With r²SCAN+U, we obtain for Mo1 O15 Sr5 Ti4 (Cmmm) a 11 component of the elastic stiffness tensor in Voigt notation of 333 GPa, a 12 component of the elastic stiffness tensor in Voigt notation of 118 GPa, a 13 component of the elastic stiffness tensor in Voigt notation of 104 GPa, a 22 component of the elastic stiffness tensor in Voigt notation of 334 GPa, a 23 component of the elastic stiffness tensor in Voigt notation of 102 GPa and a 33 component of the elastic stiffness tensor in Voigt notation of 348 GPa.

With PBEsol, we obtain for tetragonal rutile VO$_2$ ((110)-plane biaxial strain: +0.75%) a V/N of 10 A^3/atom. Experiment gives unstrained VO2 (P42/mnm) a volume of 9.77 Å³/atom (diffraction).